DFT results

* SrCN2(01-12)/SrTiO3(110) stack: r2SCAN+rVV10 separation work 1.34 J/m^2, shortest interatomic distance across the interface 2.21 Å, interface dipole -1.48 eV
* LaAu7Ga5 in Imm2: r2SCAN absorption cross section per unit volume of a small sphere in water from 400 to 700 nm 16 μm²/μm³, absorption cross section per unit volume of a small sphere in water from 700 to 1350 nm 2.5 μm²/μm³
* SrCaMoO5 in P212121: r2SCAN atomic volume 13.2 Å^3/atom
* K3AgCu2Br8 in P-3m1: r2SCAN+U+rVV10 density of electronic states at ε_F 0.30 per eV per atom
* K5TcO4Cl2 in Amm2: r2SCAN atomic volume 22.8 Å^3/atom
* Tl2VBr2Cl4 in C2/m: r2SCAN+U+rVV10 shifted to the HSE06 gap refractive index at 589 nm for light polarized at 58° to a 2.55, refractive index for 589 nm light polarised parallel to the b-axis 2.77, refractive index (589 nm, 14° from c) 2.89
* Na3Nd2YTe6 in C2/m: HSE06 (remark: 4f levels left out) calculated VBM–CBM gap 1.74 eV
* CsCdTe2 (111) surface in P21/c: r2SCAN+rVV10 (remark: perhaps lowered by a distortion) specific surface energy 0.18 J/m^2
* CsGdTe4 in P4/nbm: r2SCAN+rVV10 EFG V_zz (Cs) -5.86 ×10²¹ V/m², (V_xx − V_yy)/V_zz at the Cs site 0.00, magnitude of the Cs quadrupole coupling constant 0.486 MHz, highest-frequency Cs NQR line 0.104 MHz, EFG V_zz (Gd) 3.59 ×10²¹ V/m², (V_xx − V_yy)/V_zz at the Gd site 0.00
* 3R-MoTe2: r2SCAN+rVV10 shifted to the HSE06 gap calculated blueshift of the absorption onset from the bandgap 0.24 eV, direct optical absorption onset E_onset at 10 μm⁻¹ 1.51 eV, optical absorption coefficient for vertical transitions at a wavelength of 589 nm 28 per μm, theoretical maximum power conversion efficiency of a 0.5 μm thick solar cell from direct absorption 25.7 %
* Ba2As2O7 in P-1: r2SCAN number of electrons in occupied 2p states per O atom 5.1, mean energy of the filled oxygen 2p states measured from the valence band edge -1.84 eV
* Sr2NiO3Cl in P4/nmm: HSE06 calculated spin-resolved band gap (one channel) 2.83 eV
* SrCaS2 in P4/mmm: r2SCAN+rVV10 E_form -2.46 eV per atom
* Ag5Zn in Cm: r2SCAN mean Bader basin volume V_Bader of Ag 17.3 Å^3, mean Bader basin volume V_Bader of Zn 13.9 Å^3
* Rb3Ac2AuS4 in R-3m: r2SCAN atomic volume 34.3 Å^3/atom
* chalcopyrite AgInSe2 in I-42d: r2SCAN+rVV10 atomic volume 27.6 Å^3/atom [lab value: volume 27.27 Å³/atom (diffraction)]